Formula & Space group & System & Method & Remark & Magnetic moment [μB per atom] & experiment \\
\hline
V4Si & I4/m & - & r2SCAN meta-GGA & - & 0.00 & - \\
LaMg2GaO5 & Pmc2_1 & - & r2SCAN meta-GGA & - & 0.00 & - \\
Rb3Cd2MnCl9 & P-3m1 & - & r²SCAN+U+rVV10 & - & 0.00 & - \\
W2CrMn & Fm-3m & on the lattice of Nb2CrMn & HSE06 hybrid DFT & - & 0.53 & - \\
ScTiFe4 & F-43m & - & LDA (VWN) & doubtful & 0.96 & - \\
La3CrAl3Ge2 & P-62m & (10-10) facet, 6.2 Å film & r²SCAN+rVV10 & - & 0.47 & - \\
CoGa2O4 & Imma & - & HSE06 hybrid DFT & in its own antiferromagnetic order & 0.00 & - \\
BaTiO3 & Pnma & - & r2SCAN meta-GGA & - & 0.00 & - \\
In4SnSb2Se & I-42m & - & r²SCAN+rVV10 & - & 0.00 & - \\
Fe2Al2Si3 & P-1 & - & r2SCAN meta-GGA & - & 0.00 & - \\
AgMnF5 & P-1 & - & r²SCAN+U & - & 0.43 & - \\
Rb3RhF7 & Cm & - & r2SCAN meta-GGA & - & 0.09 & - \\
dwornikite (NiSO4·H2O) & - & - & DFT (PBEsol) & in its own antiferromagnetic order & 0.00 & - \\
Hf6MnAsP & P-6 & spins ferromagnetic & DFT-LDA & doubtful & 0.07 & - \\
Rb5EuMo4O16 & P2/m & - & r2SCAN meta-GGA & - & 0.23 & - \\
BaLa8Co4 & I4/m & - & r2SCAN meta-GGA & - & 0.00 & - \\
Ni2Pd9AgTe2 & P4/mmm & - & r2SCAN meta-GGA & the magnetic order is undecided & 0.15 & - \\
NiPd2Fe & P4/mmm & - & HSE03 & - & 1.31 & - \\
Y5CoSe4 & I4/m & - & r2SCAN meta-GGA & - & 0.00 & - \\
MoO3 & Ama2 & - & r²SCAN+U & - & 0.00 & - \\
Tl3Co2Cl8 & C2/m & - & r²SCAN+U+rVV10 & - & 0.00 & - \\
MnCo3 & P-6m2 & - & DFT (PBEsol) & doubtful & 0.62 & Co0.75Mn0.25 (alloy, Fm-3m): saturation moment per atom 0.5 μB (magnetisation) \\
Mn4PuS8 & R-3m & - & r2SCAN meta-GGA & - & 1.54 & - \\
Ni3Cu & R-3m & - & DFT (PBEsol) & doubtful: it relaxed to a cell whose proportions differ from the given one's by over 8% & 0.40 & - \\